DFT results

At the hybrid DFT (HSE06) level, TlLaO2 in R-3m shows a calculated electronic band gap of 2.8 eV. According to r2SCAN+U, Sr6Ni4Ga2O17 in P-1 has an average volume per atom of 12 Å3/atom. According to DFT (r2SCAN), CaMgH in P4/nmm has a crystal density of 1.73 g/cc, a decomposition energy (negative if stable) of 63 meV atom⁻¹, an E_coh of 2.38 eV atom⁻¹ and an electronic DOS g(EF) of 0.38 per eV per atom. At the HSE06 momentum matrix elements and transition energies level, mercury in Al6Ga30N36 shows a radiative electron trapping coefficient of 0.591 10⁻¹³ cm³/s. At the r2SCAN+rVV10 level, the (10-10) surface of LaHTe in P63/mmc shows a surface energy of 0.7 J/m2. According to r2SCAN+rVV10, Na3Cu2SiP3 in C2/m has a crystal density of 3.41 g/cc and an E_coh of 3.41 eV atom⁻¹. According to r2SCAN+rVV10, TlBiGe3Te5 in R3m has a formation energy per atom of -0.1 eV atom⁻¹. According to DFT (r2SCAN), RhPtNiAl3 in P4mm has a formation energy per atom of -0.9 eV atom⁻¹. According to DFT (r2SCAN), GaThN in Cmcm (wavelength: 1064, thickness: 10) has a minimum principal-axis plasma energy ħω_p,min of 0.88 eV, a median-to-maximum ratio of the plasma frequencies along the three principal axes of 0.97, a photon-energy span of the optically clear window above the lowest-lying plasmon mode of 0.00 eV, a R at 1064 nm of 62 %, a plasmonic figure of merit −ε′/ε″ at 1064 nm of 0.54 and a CIELAB L* of 63. According to an optimally tuned hybrid (PBE-based, with a spin-orbit correction), TlBa2BiS4 in Cm has a calculated smallest vertical gap minus fundamental gap at the optimally tuned hybrid level of 0.00 eV. At the r2SCAN+rVV10 level, VP2S6 in Fdd2 shows a spin polarisation of the current along its most favourable direction of 0.0 %, a maximum altermagnetic splitting ΔE_max of 0.00 eV, a mean altermagnetic spin-splitting energy ⟨ΔE⟩ of 0.000 eV and an energy of the lowest non-altermagnetic order relative to the lowest altermagnetic order of -16.8 meV per magnetic atom. At the r2SCAN+rVV10 level, Li2Ti2CO2 in R-3m shows a total magnetic moment per atom of 0.0 μ_B/atom. At the DFT-PBE level, ScCoSi2 in Pnma shows a total magnetic moment per atom of 0.0 μ_B/atom. According to DFT-PBEsol, HfZnO3 in R32 (uniaxial [0001] strain of +0.75%) has an orientationally averaged effective hole mass (harmonic average) of 1.637 m_e, a total energy per atom referenced to zero strain of 0.332 meV atom⁻¹ and a σ_uniaxial (tensile > 0) of 1.380 GPa. According to PET-MAD-S 1.6+D3(BJ) (machine-learned potential), a sheet of InGaSSe in Cm (2 layers) has an energy of cleavage of 0.3 J/m2. According to SevenNet-l3i5 (machine-learned potential), WTaC in R3m has a shear modulus (VRH average) of 57.90 GPa, a Hill Young's modulus EH of 159.3 GPa, an elastic tensor component C11 of 292.3 GPa, an elastic tensor component C12 of 169.2 GPa, an elastic tensor component C13 of 172.5 GPa and an elastic tensor component C33 of 309.3 GPa. At the phonons alone in PBEsol, at 300 K level, ZrCuSnSb in P4/nmm shows an electron mean free path at 300 K of 17.9 nm. According to hybrid DFT (HSE06), Nb(BO3)(TeO3) in P2_1 has a calculated smallest direct gap of 4.63 eV, a crystal density of 3.99 g/cc and a decomposition energy (negative if stable) of 29 meV atom⁻¹. At the DFT (r2SCAN) level, LiInI in C2/m shows a formation energy per atom of -0.8 eV atom⁻¹. At the DFT-PBEsol level, a (001) slab of SZO (SrZrO3) in Pnma (slab thickness = 5.8 Å) shows a surface energy of 1.1 J/m2. According to DFT-PBEsol, Cu4I3Cl in P-43m has an average volume per atom of 24 Å3/atom. At the DFT (r2SCAN) level, Na5LiO2Se in P4/mmm (remark: without LO-TO splitting) shows a highest Γ-point phonon frequency of 802 cm^-1. At the DFT (r2SCAN) level, Hf2WRe3 in Ama2 shows a total magnetic moment per atom of 0.0 μ_B/atom. At the PET-OMAD-S (machine-learned potential) level, NaCl-type potassium iodide (external pressure of 1 GPa) (remark: without LO-TO splitting) shows a highest Γ-point phonon frequency of 112 cm^-1. In experiments on KI (Fm-3m), the highest zone-centre phonon is 101 cm⁻¹ (film, far-infrared transmission).